First-principles data

In the lab, MgH2 (P42/mnm) shows a volume of 10.27 Å³/atom (diffraction). Calculations on alpha-MgH2 (P42/mnm) with DFT-PBEsol yield a volume per atom of 10 Å^3/atom.
With PET-OMat-S (machine-learned potential), we obtain for AlBP2 (R3m) (+1% uniaxial strain along [11-20]) a volume per atom of 16 Å^3/atom.
Calculations on Mn3Cu3SiAs2 (P-62m) with DFT-r2SCAN yield a volume per atom of 14 Å^3/atom.
Experimentally, BaMg2Sb2 (P-3m1) has a volume of 31.92 Å³/atom (diffraction). With PBE+D3, we obtain for BaMg2Sb2 (P-3m1) a volume per atom of 32 Å^3/atom.
With PET-OMAD-S+D3(BJ) (machine-learned potential), we obtain for B2AsSb (P-4m2) (-2.25% biaxial strain in the (001) plane) a volume per atom of 15 Å^3/atom.
With DFT-r2SCAN, we obtain for Li2RhGe (F-43m) a volume per atom of 13 Å^3/atom.
Calculations on Lu2Sc2InGa2N7 (Imm2) with DFT-PBEsol yield a volume per atom of 11 Å^3/atom.
With r²SCAN+rVV10, we obtain for scheelite strontium tungstate (I41/a) a volume per atom of 14 Å^3/atom.